Simulation summary

r²SCAN+rVV10 run on monoclinic Ir3Cs8O8 (C2/m) finished: calculated band gap = 0.00 eV
r2SCAN run on tetragonal Fe3Gd2Si5 (P4/mnc) finished: calculated band gap = 0.00 eV
HSE06 run on tetragonal SnTiO3 (I4/m) finished: calculated band gap = 2.16 eV; vs measured: SnTiO3 (R-3): band gap 1.82 eV (powder, diffuse reflectance)
r2SCAN run on monoclinic ZnCu2SiTe2S2 (C2) finished: calculated band gap = 1.11 eV
HSE06 run on monoclinic PtGe2Te2S2 (C2/m) finished: calculated band gap = 0.48 eV
HSEsol run on tetragonal TaZrSi (I4/mmm) finished: calculated band gap = 0.00 eV
HSE06 run on tetragonal BiAl2P (P-4m2) finished: calculated band gap = 0.62 eV
r2SCAN run on triclinic HfScAuO5 (P1) finished: calculated band gap = 2.29 eV
HSE06 run on trigonal ScYRbBr6 (P-31c) finished: calculated band gap = 1.45 eV
HSE06 run on triclinic Y5Gd3O12 (P1) finished: calculated band gap = 5.40 eV
HSE06 run on triclinic Au3SrSb2 (P-1) finished: calculated band gap = 0.00 eV
HSE06 run on monoclinic WLu2O6 (P2/c) finished: calculated band gap = 4.74 eV
HSE06 run on triclinic XeF2N2O4 (P-1) finished: calculated band gap = 3.90 eV
HSE06 run on triclinic AlPNCl5 (P-1) finished: calculated band gap = 5.50 eV
DD-RSH-CAM with spin-orbit coupling run on tetragonal LaCuOTe (lanthanum copper oxytelluride) (P4/nmm) finished: calculated band gap = 2.41 eV; vs measured: band gap 2.3 eV (ZrCuSiAs type)
HSE06 run on monoclinic TaYCa2O6 (Pc) finished: calculated band gap = 6.11 eV